| crystal | symmetry | case | functional | remark | result | observed |
|---|---|---|---|---|---|---|
| coesite (silica) | C2/c | - | r2SCAN shifted to the HSE06 gap | - | absorption threshold for vertical transitions at α = 1 μm⁻¹ 9.06 eV; calculated onset energy in excess of the band gap Eg 1.36 eV; absorption threshold for vertical transitions at α = 10 μm⁻¹ 9.45 eV; direct absorption coefficient at 589 nm 0.00 per μm; maximum theoretical PV efficiency for a 0.5-micrometer-thick absorber (direct absorption only) 0.0 % | - |
| lanthanum rhodium platinum phosphide LaRhPtP₂ | P4/nmm | - | r2SCAN meta-GGA | - | DOS at EF 0.38 per eV per atom | - |
| Pt-Cu-Al compound PtCuAl₂ | Cm | - | DFT (PBEsol) | - | average Pt-site bond length (13 nearest neighbors) 2.775 Å | - |
| copper aluminum oxide CuAl₅O₈ | P4₃32 | - | r2SCAN meta-GGA | - | incompressibility 227 GPa | - |
| Zr-Pd-Zn compound Zr₂Pd₂Zn | P4/mbm | - | r2SCAN meta-GGA | - | unscreened intraband plasma energy 3.72 eV; unscreened plasma energy (minimum over polarisation directions) 3.24 eV; lowest plasmon energy ħω_pl 13.17 eV; solar absorptance of an opaque sample 41 %; light transmittance τv of a 10 nm layer 21 %; hyperbolic bandwidth 0.00 eV | - |
| Fr₄PoS | P4/mmm | - | r2SCAN shifted to the HSE06 gap+SOC | - | ordinary refractive index at 589 nm 2.28; index of refraction along c at a wavelength of 589 nm 2.39 | - |
| Ti5Mn4Ru | P4/mmm | - | r2SCAN meta-GGA | - | ruthenium site moment 0.16 μB | - |
| Ga6P2AsSb3 | P3m1 | +3.6% uniaxial strain along [0001] | GAM | - | mean atomic volume 27.4 Å³/atom | - |
| copper zinc germanide Cu₆Zn₂Ge | P-1 | - | r2SCAN meta-GGA | - | incompressibility 139 GPa | - |
| LaCu₂BiO₂Se₂ | Cmm2 | fixed LaCu₂BiO₂Te₂ cell | HSE06 hybrid DFT | - | lowest photon energy hν with α ≥ 10 μm⁻¹ 2.043 eV; reflectance (589 nm) 32.03 %; real part of the complex refractive index at 589 nm 3.508; k (589 nm) 0.568; real part of the complex refractive index at 193 nm 2.200; k (193 nm) 1.926 | - |
| rock salt magnesium sulfide | Fm-3m | - | B3LYP | without LO-TO splitting | highest phonon wavenumber at q = 0 (without LO–TO splitting) 202 cm^-1 | highest zone-centre phonon 240 cm⁻¹ (infrared spectroscopy) |
| niobium ruthenium phosphide NbRuP | Pnma | CB electrons | r2SCAN+SOC | The undoped crystal's own electrons and holes change the coefficient by 10 μV/K or more up to 10²¹ per cm³ at 300 K, up to 10²¹ at 600 K and up to 10²¹ at 900 K, and the second set's often at heavier doping and lower temperature too. Those values hang on the overlap, and on giving electrons and holes the same relaxation time. r2SCAN can close a real gap. HSE06 gives these bands no gap | maximum power factor divided by relaxation time at 300 K 0.46 ×10¹⁰ W/(m K² s); maximum power factor divided by relaxation time at 600 K 2.1 ×10¹⁰ W/(m K² s); maximum power factor divided by relaxation time at 900 K 2.5 ×10¹⁰ W/(m K² s) | - |
| ZnMnSeS | R3m | - | r2SCAN meta-GGA | - | calculated volume deformation potential of the minimum direct band gap -3.22 eV; logarithmic derivative of the magnetic moment with respect to volume 0.18; bulk modulus 63.1 GPa | - |
| Ca-La-Sn compound CaLaSn | I4/mmm | (103) face, terminated by Ca over La | r2SCAN meta-GGA | - | workfunction 2.43 eV | - |
| chalcopyrite BeSnAs2 | I-42d | - | r2SCAN meta-GGA | - | m*_DOS (electrons) 0.65 m_e; conduction band effective density of states Nc at 300 K 1.3e+19 per cm³; CB1–CB2 separation 0.05 eV; hole effective mass mp* 0.32 m_e; hole density-of-states effective mass 0.77 m_e; valence band effective density of states Nv at 300 K 1.7e+19 per cm³ | - |
| Fd-3m C(100) on Cmc21 Ca3Ti2O7(100), fit 2 | - | - | r2SCAN+rVV10 | - | W_sep 1.99 J/m^2; shortest interatomic distance across the interface 1.29 Å | - |
| calcium iridium iron germanide CaIrFeGe₂ | I-4m2 | substitutional zinc on the iron site, 1 in every 5 substituted | r2SCAN+rVV10 | - | density of states within about 0.4 eV of the Fermi energy 0.512 states/eV per atom; spin polarisation near the Fermi level -7.88 %; net spin magnetisation per cell 10.9 μB; largest on-site spin moment 2.787 μB | - |
| amorphous Y39Hf31Zr30 oxynitride with 29% N | - | - | r2SCAN+rVV10 | a learned potential made the glass | Cahill-Pohl lower limit to the thermal conductivity at 300 K 0.94 W/(m·K); high-T Cahill-Watson-Pohl minimum thermal conductivity 1.1 W/(m·K); speed of sound (longitudinal) 5.35 km/s; transverse speed of sound 2.76 km/s | - |
| lithium thorium antimonide Li₂ThSb₂ | P-3m1 | - | r2SCAN+rVV10 | - | DOS-weighted average of E − E_VBM over occupied Sb 5p states -1.63 eV | - |
| Sc₆GeS₃ | P2₁/m | - | r2SCAN meta-GGA | - | DOS at EF 0.68 per eV per atom | - |
| Th2PbC2 | C2/c | - | r2SCAN meta-GGA | - | formation energy -0.47 eV/atom | - |
| ordered In₀.₇₅Al₀.₂₅Sb | I-42m | - | r2SCAN+rVV10 | - | ⟨V_Bader⟩(In) 27.3 Å³; ⟨V_Bader⟩(Al) 10.5 Å³; ⟨V_Bader⟩(Sb) 43.2 Å³ | - |
| CuGa₃As₂Te₂ | P-4m2 | - | Boltzmann equation in r2SCAN | - | r2SCAN BTE coherent share of κ_lat at 300 K 0.42 %; κL,max/κL,min at 300 K (r2SCAN, BTE) 1.62; minimum over directions of the lattice thermal conductivity κl at 300 K from r2SCAN Boltzmann transport 9.42 W/(m·K); mean relative phonon linewidth at 300 K (r2SCAN) 0.7 %; κl,avg (300 K, phonon BTE, r2SCAN) 13.34 W/(m·K) | - |
| barium tin germanide BaSn₃Ge | Cm | - | r2SCAN meta-GGA | - | DOS at EF 0.36 per eV per atom | - |